Calculated properties

HSE06 run on PtRh2Zn (Cmmm) (remark: without LO-TO splitting) finished: highest zone-center phonon = 236 cm⁻¹
PBEsol run on Ga2Ge2O7 (C2/m) (remark: without LO-TO splitting) finished: highest zone-center phonon = 1044 cm⁻¹
r2SCAN run on mercury(II) oxide (P63mc) (remark: without LO-TO splitting) finished: highest zone-center phonon = 311 cm⁻¹
PET-OMat-S (machine-learned potential) run on NiIr2Cu5 (Pmmm) (remark: without LO-TO splitting) finished: highest zone-center phonon = 253 cm⁻¹
PBEsol run on V2Al (Cmcm), at 6 GPa (remark: without LO-TO splitting) finished: highest zone-center phonon = 412 cm⁻¹
HSE06 run on BaCd2S3 (Immm) (remark: without LO-TO splitting) finished: highest zone-center phonon = 260 cm⁻¹
GFN1-xTB (tight binding) run on Pb4CdSe3Te2 (R-3m) (remark: without LO-TO splitting) finished: highest zone-center phonon = 182 cm⁻¹
r2SCAN run on AlB3As4 (R3m) (remark: without LO-TO splitting) finished: highest zone-center phonon = 684 cm⁻¹
r2SCAN+U run on Ba2CuTeO6 (C2/m) (remark: without LO-TO splitting) finished: highest zone-center phonon = 725 cm⁻¹
PBEsol run on ordered Cd0.125Hg0.125Zn0.75Se (P3m1) (remark: without LO-TO splitting) finished: highest zone-center phonon = 240 cm⁻¹
rev-vdW-DF2 run on Ga2TeSe (P63mc) (remark: without LO-TO splitting) finished: highest zone-center phonon = 283 cm⁻¹
MACE-MPA-0 (machine-learned potential) run on Ni2PdZn3 (P4/mmm) (remark: without LO-TO splitting) finished: highest zone-center phonon = 202 cm⁻¹
HSE06 run on Ca2ZnNi2 (Immm), +1.6% equibiaxial strain in (100) (remark: without LO-TO splitting) finished: highest zone-center phonon = 205 cm⁻¹
BEEF-vdW run on LiCdPTe4 (I-4) (remark: without LO-TO splitting) finished: highest zone-center phonon = 331 cm⁻¹
r2SCAN+D3(BJ) run on BiIn2SbTe6 (Pm) (remark: without LO-TO splitting) finished: highest zone-center phonon = 163 cm⁻¹
PBEsol run on SiO2 (C2221), +4.5% uniaxial strain along [001], other dimensions held (remark: without LO-TO splitting) finished: highest zone-center phonon = 1212 cm⁻¹; vs lab value: unstrained SiO2 (rutile (stishovite), P42/mnm): highest zone-centre phonon = 967 cm⁻¹ (Raman scattering)